PET-MAD-S 1.6 (machine-learned potential) run on ordered Zn2NBr0.5I0.5 (No. 166) (remark: without LO-TO splitting) finished: highest-frequency Γ mode without LO–TO splitting = 395 cm^-1
HSE06 run on BaV4O8 (No. 12) finished: calculated band-gap energy = 1.69 eV
r2SCAN run on HfPt6Cu5 (No. 65) finished: Hf 5d orbital occupancy per atom = 3.0, mean energy of the filled hafnium 5d states measured from the Fermi level = -3.79 eV, Pt 5d orbital occupancy per atom = 9.1, mean energy of the filled platinum 5d states measured from the Fermi level = -3.34 eV, Cu 3d orbital occupancy per atom = 9.7, mean energy of the filled copper 3d states measured from the Fermi level = -2.47 eV
r2SCAN+rVV10 with HSE06 band edges run on Ag2CdSnS4 (No. 121), aluminum incorporated on the tin sublattice finished: (0/-1) CTL above the VBM = 0.09 eV, (0/-1) CTL below the CBM = 1.22 eV
PET-MAD-S 1.6 (machine-learned potential) run on zinc blende ZnS (No. 216) finished: volume = 19.6 A^3/atom [experiment: volume 19.09 Å³/atom (diffraction)]
r2SCAN run on BaRhIn4 (No. 51) finished: formation energy per atom = -0.54 eV/atom
r2SCAN run on MnGa2Se4 (manganese gallium selenide) (No. 121) finished: magnetization M = 0.00 Bohr magnetons per atom
r2SCAN run on KBi(CO3)2 (No. 15) finished: effective mass of holes in a direction inclined at 15° to [101] = 4.2 m_0, hole effective mass along the b axis = 5.2 m_0, effective mass of holes in a direction inclined at 3° to [10−1] = 28 m_0